DFT results

Sc4GaC2Pb [#187] was studied in LDA, where its density of states within about 0.2 eV of the Fermi level equals 0.357 states/eV per atom.
Within TM, intermetallic Pt2CuGa [#47] is found to have a density of states within about 0.2 eV of the Fermi level of 0.256 states/eV per atom and a mean Fermi velocity of 8.460 10⁵ m/s.
SrScPt2Zn [I-4m2] was studied in optB86b-vdW, where its density of states within about 0.2 eV of the Fermi level equals 0.497 states/eV per atom.
Pd4B (palladium boride) [#166] was studied in r2SCAN, where its density of states within about 0.2 eV of the Fermi level equals 0.527 states/eV per atom.
Within r2SCAN+D3(BJ)-ATM, intermetallic Y3Ir2Zn [#123] (remark: doubtful) is found to have a density of states within about 0.2 eV of the Fermi level of 0.514 states/eV per atom.
Within vdW-DF3-opt1, MnP-type MoAs [Pnma] (-0.75% uniaxial strain along [010]) is found to have a density of states within about 0.2 eV of the Fermi level of 0.607 states/eV per atom.
Within mBEEF, InAlSb2 [P63mc] is found to have a density of states within about 0.2 eV of the Fermi level of 0.291 states/eV per atom.
Nb2MoTe6 (niobium molybdenum telluride) [#12] (+1% biaxial (100) strain at constant perpendicular cell length) was studied in r2SCAN+D3(BJ) (remark: doubtful), where its density of states within about 0.2 eV of the Fermi level equals 0.293 states/eV per atom.
Within r2SCAN+rVV10, Ba2CoKN [P4/mmm] is found to have a density of states within about 0.2 eV of the Fermi level of 0.640 states/eV per atom.
intermetallic YRh2Ga2 [#129] was studied in r2SCAN+SOC, where its density of states within about 0.2 eV of the Fermi level equals 0.482 states/eV per atom.
ThCr2Si2-type LaCo2P2 was studied in MN15-L, where its density of states within about 0.2 eV of the Fermi level equals 0.453 states/eV per atom, its spin polarisation near the Fermi level equals 8.07 % and its largest spin moment on one atom equals 1.019 μB. In the lab, it shows an ordered moment of 0.4 μB (tetragonal, for Co).
W2MnSe4Te2 [#156] was studied in r2SCAN+rVV10 (remark: not the ground state), where its density of states within about 0.2 eV of the Fermi level equals 0.151 states/eV per atom, its spin polarisation near the Fermi level equals 54.84 % and its largest spin moment on one atom equals 3.422 μB.